Computed values

Al2 As1 Ga1 Sb2 in P3m1, trigonal was studied in r2SCAN, where its atomic volume equals 27 A^3/atom.
NH4CuCl3 in P-4m2 was studied in r2SCAN, where its atomic volume equals 13 A^3/atom.
Within HSE06, ScInS2 in R-3m is found to have an atomic volume of 23 A^3/atom.
Experimentally, Ga1 Mn2 V1 (Fm-3m) has a volume of 14.15 Å³/atom (diffraction). Ga1 Mn2 V1 in Fm-3m, cubic was studied in r2SCAN, where its atomic volume equals 14 A^3/atom.
BaMgCd in P-6m2 was studied in BLYP (remark: doubtful: it relaxed to a cell whose proportions differ from the given one's by over 8%), where its atomic volume equals 36 A^3/atom.
Within r2SCAN, Mg2PdIn5 in Cmcm is found to have an atomic volume of 22 A^3/atom.
Within r2SCAN, Sr2Ag3Al4Sn in P-4m2 is found to have an atomic volume of 23 A^3/atom.
Within r2SCAN, In1 Se8 Ta4 in F-43m, cubic is found to have an atomic volume of 23 A^3/atom.
When Na2CuScF7 (Pnma) is measured, the volume is 13.31 Å³/atom (diffraction). Na2CuScF7 in Pnma was studied in r2SCAN, where its atomic volume equals 13 A^3/atom.
Within PBEsol, Ba1 Ir1 O6 Rh1 in P312, trigonal (uniaxial strain ∥ [0001]: -1%) is found to have an atomic volume of 15 A^3/atom.
Within r²SCAN+D3(BJ), Hf1 Sn2 Te6 in C2/m, monoclinic is found to have an atomic volume of 32 A^3/atom.
Within vdW-DF, Cl1 N3 in Cmc2_1, orthorhombic is found to have an atomic volume of 19 A^3/atom.
Within PBEsol, Pb1 Se1 Sn1 Te1 in P2_1/m, monoclinic is found to have an atomic volume of 30 A^3/atom.
Within r2SCAN, Al1 Cu2 Zr2 in Cmmm, orthorhombic is found to have an atomic volume of 17 A^3/atom.
Within r2SCAN, K1 Li2 P1 in R-3m, rhombohedral is found to have an atomic volume of 22 A^3/atom.
Within r2SCAN, Ge1 Lu2 Mg3 O12 Ti2 in I4_1/acd, tetragonal is found to have an atomic volume of 11 A^3/atom.